DFT results

At the DFT (r2SCAN) level, LaMg5Zn2 (Immm) shows a formation energy of -0.2 eV atom⁻¹.
At the r²SCAN+rVV10 level, Sr4C26O3(CO3) (P321) shows a formation energy of -0.7 eV atom⁻¹.
According to DFT (r2SCAN), Th2Rh6H (Fm-3m) has a formation energy of -0.7 eV atom⁻¹.
According to DFT (PBEsol), LaAu4Ag2 (I4/mmm) has a formation energy of -0.4 eV atom⁻¹.
At the DFT (r2SCAN) level, Mg3AlSbO7 (I4mm) shows a formation energy of -2.3 eV atom⁻¹.
At the r²SCAN+U+rVV10 level, FrFe2Br8 (C2/m) shows a formation energy of -0.8 eV atom⁻¹.
According to DFT (r2SCAN), CsLu2Cu3Se5 (Cmcm) has a formation energy of -1.3 eV atom⁻¹.
According to hybrid DFT (HSE06), LiBe4In4Al5Si6N20 (Pc) has a formation energy of -1.0 eV atom⁻¹.
According to PBE0, Ba4TiIr2O12 (R-3m) has a formation energy of -2.1 eV atom⁻¹.
At the DFT (r2SCAN) level, HfTiBiP (P-3m1) shows a formation energy of -0.9 eV atom⁻¹.
According to hybrid DFT (HSE06), Mg6SnSiNF (F-43m) has a formation energy of -0.7 eV atom⁻¹.
At the BLYP level, KCu3S2 (C2/m) (remark: it relaxed far from the starting structure) shows a formation energy of -0.5 eV atom⁻¹.
At the DFT (r2SCAN) level, Sc2Te2S2O13 (P-1) shows a formation energy of -2.0 eV atom⁻¹.
According to r²SCAN+rVV10, corrected for spin-orbit coupling, gamma-CsPbI3 (Pnma) has a formation energy of -1.1 eV atom⁻¹. In the lab, CsPbI3 (Pnma) shows a formation enthalpy of -538.9 kJ/mol, or -1.117 eV/atom (solution calorimetry in DMSO).
According to r²SCAN+rVV10, MgIn4GeSe8 (R3m) has a formation energy of -0.7 eV atom⁻¹.
At the revTPSS level, gallium trifluoride (GaF3) (R-3c) shows a formation energy of -2.6 eV atom⁻¹. In the lab, it shows a formation enthalpy of -1163 kJ/mol (hexagonal).
According to r²SCAN+rVV10, Ba(O2)F3 (P-1) has a formation energy of -2.1 eV atom⁻¹.
According to DFT (r2SCAN), Sc3MgO (Cm) has a formation energy of -1.2 eV atom⁻¹.
At the r²SCAN+rVV10 level, Mg3SnP2Se2 (Pmc21) shows a formation energy of -0.9 eV atom⁻¹.
At the DFT (r2SCAN) level, Ta2WAu (Cmmm) shows a formation energy of -0.1 eV atom⁻¹.
According to DFT (r2SCAN), LiAu2SbS4 (I-4) has a formation energy of -0.3 eV atom⁻¹.
According to r²SCAN+U, CaTi3(BO3)4 (C2) has a formation energy of -3.0 eV atom⁻¹.
According to r²SCAN+U, K4BaNp3O12 (Im-3m) has a formation energy of -2.8 eV atom⁻¹.
According to DFT (r2SCAN), ZrTaIr2GeSb (P-4m2) has a formation energy of -0.9 eV atom⁻¹.